| formula | conventional cell volume [Å³], measured |
|---|---|
| C10H2CuF12O4 (P-1, 29 atoms per cell, 100 K, diffraction) | 348.5 |